Simulation summary

Formula  Space group  System  Theory  Result  expt.
V2Co4PtGeSi4  I4mm  pressurized to 7.5 GPa  PBEsol+DMFT  electronic heat capacity coefficient 48.37 mJ/(mol K²)  -
NbFeSn2  I4mm  -  r2SCAN  ΔE_hull 126 meV per atom; energy of cohesion 4.36 eV atom⁻¹; electronic density of states at the Fermi level N(EF) 0.55 per eV per atom; band value of the electronic specific heat coefficient 5.16 mJ/(mol K²); mass per unit volume 8.12 g/cm3; DFT+SOC formation energy 0.042 eV atom⁻¹  -
Sc3Ir2CuAl3  P-62m  -  r2SCAN  ΔE_hull 94 meV per atom; energy of cohesion 5.37 eV atom⁻¹; electronic density of states at the Fermi level N(EF) 0.66 per eV per atom; band value of the electronic specific heat coefficient 14.04 mJ/(mol K²); mass per unit volume 7.32 g/cm3; DFT+SOC formation energy -0.804 eV atom⁻¹  -
Ir3PtGe6  R3  -  r2SCAN  ΔE_hull 93 meV per atom; energy of cohesion 5.28 eV atom⁻¹; electronic density of states at the Fermi level N(EF) 0.46 per eV per atom; band value of the electronic specific heat coefficient 10.9 mJ/(mol K²); mass per unit volume 10.98 g/cm3; DFT+SOC formation energy -0.238 eV atom⁻¹  -
Mg6ZnIn12  R-3  -  r2SCAN  ΔE_hull 70 meV per atom; energy of cohesion 2.17 eV atom⁻¹; electronic density of states at the Fermi level N(EF) 0.42 per eV per atom; band value of the electronic specific heat coefficient 18.6 mJ/(mol K²); mass per unit volume 5.80 g/cm3  -
CoCuAs  P4/nmm  -  PBEsol+DMFT  electronic heat capacity coefficient 10.158 mJ/(mol K²)  -
VCo2  Immm  -  PBEsol+DMFT  electronic heat capacity coefficient 17.091 mJ/(mol K²)  -
Co2Pt3Cu  P4/mmm  -  PBEsol+DMFT  electronic heat capacity coefficient 104.16 mJ/(mol K²)  -
Sc5NiAu4  P4/mmm  -  r2SCAN  ΔE_hull 15 meV per atom; energy of cohesion 4.62 eV atom⁻¹; electronic density of states at the Fermi level N(EF) 0.60 per eV per atom; band value of the electronic specific heat coefficient 14.1 mJ/(mol K²); mass per unit volume 9.55 g/cm3; DFT+SOC formation energy -0.795 eV atom⁻¹  -
TaB2  R-3m  -  PET-OMAD-S (machine-learned potential)  frequency of the lowest Γ-point optical mode (negative values denote imaginary frequencies) 330.0 cm^-1; average linear thermal expansion coefficient at 300 K 4.603 ppm/K; in-plane (⊥ c) coefficient of linear thermal expansion at 300 K 4.275 ppm/K; linear expansion coefficient α∥c at 300 K 5.260 ppm/K; thermodynamic Grüneisen parameter γth at 300 K 1.163; Cp (300 K) 51.45 J/(mol K)  TaB2 (AlB2 type, P6/mmm): heat capacity 48.12 J/(mol K); TaB2 (P6/mmm): linear thermal expansion coefficient 8.4 10⁻⁶/K (293 to 1923 K), linear thermal expansion coefficient 5.85 10⁻⁶/K (polycrystal, in the basal plane, 298 to 1023 K, high-temperature X-ray diffraction), linear thermal expansion coefficient 7.14 10⁻⁶/K (along c, 300 to 1000 K, X-ray diffraction)
VS  P-6m2  -  PBEsol  entropy S at T = 298.15 K 38.40 J/(mol K)  VS (B8, P63/mmc): standard entropy 60.7 J/(mol K) (298 K)
AgAu2F12  P-1  -  r²SCAN+rVV10  phonon entropy Sph(50 K) 58 J/(mol K); phonon entropy Sph(100 K) 142 J/(mol K); phonon entropy Sph(200 K) 290 J/(mol K); phonon entropy Sph(298 K) 404 J/(mol K); phonon entropy Sph(600 K) 636 J/(mol K); phonon entropy Sph(1000 K) 820 J/(mol K)  -
Ru3Co2Cu  Amm2  -  PBEsol+DMFT  electronic heat capacity coefficient 38.136 mJ/(mol K²)  -
Ba4AgSe3  Pmmm  -  r²SCAN+rVV10  ΔE_hull 100 meV per atom; energy of cohesion 4.28 eV atom⁻¹; electronic density of states at the Fermi level N(EF) 0.59 per eV per atom; band value of the electronic specific heat coefficient 11.04 mJ/(mol K²); mass per unit volume 5.05 g/cm3  -
Ti3CN2  Cm  -  PBEsol+DMFT  electronic heat capacity coefficient 14.298 mJ/(mol K²)  -
K3AcBi2S6  C2/m  -  r²SCAN+rVV10  Cv(50 K) 108 J/(mol K); Cv(100 K) 208 J/(mol K); Cv(200 K) 270 J/(mol K); Cv(298 K) 286 J/(mol K); Cv(600 K) 295 J/(mol K); Cv(1000 K) 298 J/(mol K)  -
NbWS5  P21/m  -  PBEsol+DMFT  electronic heat capacity coefficient 2.569 mJ/(mol K²)  -
Ba6Sc2Al4O15  P2/c  -  r2SCAN  Cv(50 K) 111 J/(mol K); Cv(100 K) 256 J/(mol K); Cv(200 K) 435 J/(mol K); Cv(298 K) 526 J/(mol K); Cv(600 K) 626 J/(mol K); Cv(1000 K) 656 J/(mol K)  -
K3Cu3P2  R-3m  -  PET-OMAD-S (machine-learned potential)  entropy S at T = 298.15 K 309.92 J/(mol K)  -
Mg9Cu2Al3Si7  P-6  -  r2SCAN  ΔE_hull 21 meV per atom; energy of cohesion 3.34 eV atom⁻¹; electronic density of states at the Fermi level N(EF) 0.15 per eV per atom; band value of the electronic specific heat coefficient 7.6 mJ/(mol K²); mass per unit volume 2.78 g/cm3  -
Sc4Ni3Ga16  P4/mmm  -  r2SCAN  ΔE_hull 8 meV per atom; energy of cohesion 3.78 eV atom⁻¹; electronic density of states at the Fermi level N(EF) 0.26 per eV per atom; band value of the electronic specific heat coefficient 14.3 mJ/(mol K²); mass per unit volume 6.63 g/cm3  -
Y3MgCo  P-1  -  r2SCAN  ΔE_hull 64 meV per atom; energy of cohesion 3.80 eV atom⁻¹; electronic density of states at the Fermi level N(EF) 0.87 per eV per atom; band value of the electronic specific heat coefficient 10.25 mJ/(mol K²); mass per unit volume 4.38 g/cm3  -
Zr2IrPd  Amm2  -  r2SCAN  ΔE_hull 18 meV per atom; energy of cohesion 6.50 eV atom⁻¹; electronic density of states at the Fermi level N(EF) 0.80 per eV per atom; band value of the electronic specific heat coefficient 7.56 mJ/(mol K²); mass per unit volume 10.76 g/cm3; DFT+SOC formation energy -0.840 eV atom⁻¹  -
SrCaZnAs2  Cmc21  -  r²SCAN+rVV10  Cv(50 K) 42.0 J/(mol K); Cv(100 K) 86.5 J/(mol K); Cv(200 K) 113.0 J/(mol K); Cv(298 K) 119.0 J/(mol K); Cv(600 K) 123.5 J/(mol K); Cv(1000 K) 124.0 J/(mol K)  -